DFT results

r2SCAN meta-GGA predicts that LaMgSn2 (I-42m) has an imaginary part of the interband dielectric function at 0.5 eV of 34, an imaginary part of the interband dielectric function at 0.75 eV of 38, an imaginary part of the interband dielectric function at 1 eV of 35, an imaginary part of the interband dielectric function at 1.25 eV of 32, an imaginary part of the interband dielectric function at 1.5 eV of 33 and an imaginary part of the interband dielectric function at 2 eV of 30. r2SCAN meta-GGA predicts that Sc5AsSe4 (Immm) has an a-axis resistivity at room temperature of 37 μΩ cm, an electrical resistivity along the b axis at room temperature of 37 μΩ cm and a ρ_c(300 K) of 35 μΩ cm. r2SCAN meta-GGA predicts that MgZrNiIr (F-43m) has an unscreened Drude plasma frequency ħω_p of 5.26 eV, a ħω of the lowest plasmon of 14.60 eV, a solar absorptance at zero transmittance of 42 %, a T_vis of a 10 nm film of 35 % and a mean imaginary dielectric constant ε₂ due to interband transitions at wavelengths of 800 to 2500 nm of 36. r2SCAN+rVV10 gives In4AsP3 (P-43m) (600 K) a lattice thermal conductivity (k_L) of 15 W m⁻¹ K⁻¹, a k_L (no isotope scattering) of 15 W m⁻¹ K⁻¹, a lattice thermal conductivity of a polycrystal with 100 nm grains of 5.5 W m⁻¹ K⁻¹, a thermal diffusivity of the lattice of 9.9 mm²/s, a volumetric specific heat at constant volume of 1.55 MJ/(m³ K) and a heat-capacity-weighted mean anharmonic linewidth relative to frequency (%) of 1.6. r2SCAN meta-GGA predicts that TiPtGa2 (Cmcm) has a volume of 15.8 Å3/atom. DFT (PBEsol) predicts that neutral interstitial Ni (Ni(i)) in Sc2NiAl8 (P4/mmm) (calculated in a cell of 44 atoms) has an average DOS within approximately ±0.4 eV of the Fermi level of 0.351 states/eV per atom. r2SCAN meta-GGA predicts that CaMn2C2 (Fddd) (remark: metallic, and in good metals electrons carry most of the heat) has a bulk modulus divided by modulus of rigidity of 1.83, a v_l of 6.69 km/s, a transverse elastic wave velocity v_t of 3.76 km/s, a mean sound velocity v_m of 4.18 km/s, a Debye temperature (Θ_D) of 542 K and a κ_L,min of 1.5 W m⁻¹ K⁻¹. r2SCAN meta-GGA predicts that La3Ag5Zn6 (Immm) has a mean net atomic charge of La from Bader analysis of 1.47 e, a mean net atomic charge of Ag from Bader analysis of -0.73 e and a mean net atomic charge of Zn from Bader analysis of -0.13 e. r2SCAN+rVV10 predicts that the neutral Th vacancy (V(Th)) in Th3P4-type Th3As4 (Th-rich regime) has a defect formation energy without geometry optimisation of 7.36 eV and a change in total magnetic moment of 0.0 Bohr magnetons. DFT (PBEsol) predicts that AuZn5 (P2_1/m) (-1.5% biaxial strain parallel to (010)) has an average DOS within approximately ±0.4 eV of the Fermi level of 0.264 states/eV per atom, a total energy per atom referenced to zero strain of 2.371 meV per atom and an average in-plane stress (tensile positive) of -1.448 GPa. r2SCAN+rVV10 gives MnTe (P4/nmm) a shear modulus G of 14 GPa and a Young modulus of 33 GPa. Experimentally, MnTe (F-43m) has a Young's modulus of 34 GPa (film, nanoindentation on the). PBE0+SOC predicts that Tl2Ga2Se3Te (R3m) (+1.6% biaxial strain in the (0001) plane) has a theoretical lowest direct bandgap of 0.820 eV.